Computed values

1. Ru2MnGa (space group P4/mmm): r2SCAN meta-GGA energy above hull (E_hull) 48 meV atom⁻¹, cohesive energy (E_coh) 4.95 eV atom⁻¹, electronic DOS g(E_F) 0.62 per eV per atom, band-structure Sommerfeld coefficient γ_band 5.88 mJ/(mol K²), crystal density 10.14 g/cm^3
2. amorphous Ge38Sb22Te40: r2SCAN+rVV10 (remark: a learned potential made the glass) lattice vibrational entropy at 300 K 5.42 k_B per atom, phonon zero-point energy 21.5 meV atom⁻¹
3. MgNi2H3 (space group No. 64): r2SCAN meta-GGA energy above hull (E_hull) 0.0 meV atom⁻¹, cohesive energy (E_coh) 3.20 eV atom⁻¹, electronic DOS g(E_F) 0.19 per eV per atom, band-structure Sommerfeld coefficient γ_band 2.64 mJ/(mol K²), crystal density 5.30 g/cm^3
4. RaTc2P2 (space group No. 139): r2SCAN meta-GGA energy above hull (E_hull) 24 meV atom⁻¹, cohesive energy (E_coh) 4.96 eV atom⁻¹, electronic DOS g(E_F) 0.62 per eV per atom, band-structure Sommerfeld coefficient γ_band 7.30 mJ/(mol K²), crystal density 7.59 g/cm^3, formation energy with SOC -0.810 eV atom⁻¹
5. Ca3Hf2ZrP6 (space group No. 12): r2SCAN meta-GGA energy above hull (E_hull) 0.0 meV atom⁻¹, cohesive energy (E_coh) 5.21 eV atom⁻¹, electronic DOS g(E_F) 0.11 per eV per atom, band-structure Sommerfeld coefficient γ_band 3.0 mJ/(mol K²), crystal density 4.96 g/cm^3, formation energy with SOC -1.463 eV atom⁻¹
6. LaYCu2As4 (space group No. 99): r2SCAN meta-GGA energy above hull (E_hull) 7 meV atom⁻¹, cohesive energy (E_coh) 4.37 eV atom⁻¹, electronic DOS g(E_F) 0.21 per eV per atom, band-structure Sommerfeld coefficient γ_band 4.00 mJ/(mol K²), crystal density 6.87 g/cm^3
7. CaY2Pd9 (space group P4/mmm): r2SCAN meta-GGA energy above hull (E_hull) 18 meV atom⁻¹, cohesive energy (E_coh) 4.70 eV atom⁻¹, electronic DOS g(E_F) 0.53 per eV per atom, band-structure Sommerfeld coefficient γ_band 15.0 mJ/(mol K²), crystal density 9.48 g/cm^3
8. MoP4 (space group C2/m): PBEsol+DMFT Sommerfeld coefficient γ 4.880 mJ/(mol K²)
9. PtCo4Ni3 (space group No. 25), +2% biaxial strain in the (010) plane: PBEsol+DMFT Sommerfeld coefficient γ 161.36 mJ/(mol K²)
10. Co3IrSi2 (space group No. 26): r2SCAN meta-GGA energy above hull (E_hull) 39 meV atom⁻¹, cohesive energy (E_coh) 5.47 eV atom⁻¹, electronic DOS g(E_F) 0.50 per eV per atom, band-structure Sommerfeld coefficient γ_band 7.02 mJ/(mol K²), crystal density 10.29 g/cm^3, formation energy with SOC -0.359 eV atom⁻¹
11. zinc blende gallium nitride (GaN) (space group No. 216): r2SCAN meta-GGA average linear CTE at 300 K 3.608 ppm/K, mode-averaged Grüneisen parameter at T = 300 K 0.836, C_p at 300 K 35.08 J/(mol K), entropy at 298.15 K 31.98 J/(mol K) [experiment: GaN (P63mc): heat capacity = 36 J/(mol K), standard entropy = 36.4 J/(mol K) (at 298 K, by low-temperature heat-capacity calorimetry); GaN (hexagonal, P63mc): linear thermal expansion coefficient = 5.59 10⁻⁶/K (used for in-plane mismatch)]
12. TiNi2Al3 (space group No. 123): r2SCAN meta-GGA energy above hull (E_hull) 17 meV atom⁻¹, cohesive energy (E_coh) 4.73 eV atom⁻¹, electronic DOS g(E_F) 0.47 per eV per atom, band-structure Sommerfeld coefficient γ_band 6.60 mJ/(mol K²), crystal density 5.18 g/cm^3
13. Mg2Au6Zn (space group No. 136): r2SCAN meta-GGA energy above hull (E_hull) 5 meV atom⁻¹, cohesive energy (E_coh) 3.21 eV atom⁻¹, electronic DOS g(E_F) 0.24 per eV per atom, band-structure Sommerfeld coefficient γ_band 5.04 mJ/(mol K²), crystal density 14.14 g/cm^3, formation energy with SOC -0.393 eV atom⁻¹
14. magnesium sesquicarbide (Mg2C3) (space group No. 12): r2SCAN, harmonic, at constant volume harmonic heat capacity C_V at 298 K (r2SCAN) 85.5 J/(mol K)
15. Sc4TiPd5 (space group No. 123): r2SCAN meta-GGA energy above hull (E_hull) 31 meV atom⁻¹, cohesive energy (E_coh) 4.94 eV atom⁻¹, electronic DOS g(E_F) 0.76 per eV per atom, band-structure Sommerfeld coefficient γ_band 17.9 mJ/(mol K²), crystal density 7.23 g/cm^3
16. Li7Ni2 (space group No. 162), on the lattice of Li7Au2: PBEsol+DMFT Sommerfeld coefficient γ 21.600 mJ/(mol K²)